Calculated properties

crystal; space group; case; theory; remark; result; expt.
half-Heusler TiRuSb; F-43m; -; r2SCAN; -; "density 7.82 g/cm³; cohesive energy 5.04 eV/atom; states at Fermi level 1.00 per eV per atom"; -
Sr3Ga3Si2GeH3; R3; -; PET-OMAD-S (machine-learned potential); -; volume 18.2 Å³ per atom; -
barium monoferrite (BaFe2S4); I4/m; -; PBE; -; net magnetic moment 0.00 μB per atom; -
HgS2Sn; R3m; nanosheet, 1 layer; rev-vdW-DF2; -; cleavage energy 0.76 J/m²; -
Ir4Li9Mg3; Pm-3m; -; r2SCAN; -; net magnetic moment 0.00 μB per atom; -
beta-tin; -; at 4.5 GPa; PBEsol; -; change in volume -6.555 %; -
Br3CN; Pnma; -; r²SCAN+D4; -; "density 3.17 g/cm³; energy above competing phases 367 meV/atom"; -
tantalum nitride (TaN); I4_1md; -; r2SCAN; -; net magnetic moment 0.00 μB per atom; -
sodium hexachlorotitanate (Na2TiCl6); P-31c; -; r²SCAN+U; -; "density 2.27 g/cm³; energy above competing phases 11 meV/atom"; -
delta′-NbN; P63/mmc; +2% biaxial strain in the (0001) plane, other dimensions held; SevenNet-0 (machine-learned potential); -; lowest optical phonon at the zone centre (negative if imaginary) 85.66 cm⁻¹; -
α-germanium selenide; -; nanosheet, 4 layers; rev-vdW-DF2; -; cleavage energy 0.49 J/m²; -
CrF4Na; P2_1/c; -; r²SCAN+U fit to orders, mean field; -; mean-field Néel temperature by the fit to orders 13 K; -
C15 LaRh2; -; -; r2SCAN; -; bulk modulus 146 GPa; -
TiSiCSn; P3m1; -; r2SCAN; doubtful; volume 18.1 Å³ per atom; -
CIrSc; P2_13; -; isotropic Eliashberg theory in PBEsol; -; superconducting temperature by isotropic Eliashberg theory 2.7 K; -
Re4SiV3; R-3m; -; r2SCAN; -; formation energy -0.42 eV per atom; -
Sr2ZrTiSe6; P21/m; -; r²SCAN+D3; -; "density 5.30 g/cm³; energy above competing phases 20 meV/atom"; -
γ-silicon nitride; -; aluminum at the silicon position (4-fold site), 1 in 12; GFN1-xTB (tight binding); -; "calculated widest gap near the Fermi level 3.355 eV; calculated gap between filled and empty levels 0.000 eV"; undoped Si3N4 (Fd-3m): band gap 5.05 eV
AuCuPdZn2; P4/nmm; no spin; r2SCAN; -; "density 11.73 g/cm³; cohesive energy 3.18 eV/atom; states at Fermi level 0.27 per eV per atom"; -
digallium pentatelluride (Ga2Te5); I4/m; -; r2SCAN; -; volume 32.8 Å³ per atom; -
BaH7NaOs; C222_1; -; PBEsol; -; formation energy -0.42 eV per atom; -
K2Se4TiZn; C222; -; r²SCAN+rVV10; -; volume 26.3 Å³ per atom; -
Ba2TaTiO6; Fm-3m; -; SevenNet-l3i5 (machine-learned potential); -; "shear modulus (Hill average) 79.19 GPa; Young's modulus (Hill average) 200.7 GPa; elastic constant C11 243.3 GPa; elastic constant C12 93.66 GPa; elastic constant C44 82.25 GPa; Poisson's ratio (Hill average) 0.267"; -
CoAgAl3; P3m1; -; r2SCAN; -; lowest optical phonon at the zone centre (negative if imaginary) 147.8 cm⁻¹; -
Mg2NiO3; Immm; -; r²SCAN+U; -; net magnetic moment 0.00 μB per atom; -
NaFeSiF7; C2/m; -; r2SCAN; -; formation energy -2.98 eV per atom; -
delafossite silver indium oxide; -; +0.5% biaxial strain in the (0001) plane; PBEsol; -; "lattice constant a 3.291 Å; lattice constant c 18.78 Å; density 7.204 g/cm³; mean distance to the nearest neighbour 2.093 Å; shortest distance from In to its first shell of neighbours 2.178 Å; longest distance from In to its first shell of neighbours 2.178 Å"; unstrained AgInO2 (R-3m): a = 3.277, c = 18.878 Å (diffraction)
Ge3Lu2Y2; I2_13; -; r2SCAN; -; "density 7.47 g/cm³; cohesive energy 5.03 eV/atom"; -
Na5O4Tl; Pmmn; -; r2SCAN; -; formation energy -1.32 eV per atom; -
La3O7Ta; C222_1; on the lattice of Y3TaO7; PBEsol; -; "mean distance to the nearest neighbour 2.090 Å; mean distance from the La site to its first shell of neighbours 2.359 Å"; -
BGdOs3; P6_3/mmc; -; r2SCAN; -; "density 15.94 g/cm³; energy above competing phases 413 meV/atom; cohesive energy 6.83 eV/atom; states at Fermi level 0.85 per eV per atom"; -
YCo2Ge2; I4/mmm; -; r2SCAN; -; volume 15.8 Å³ per atom; -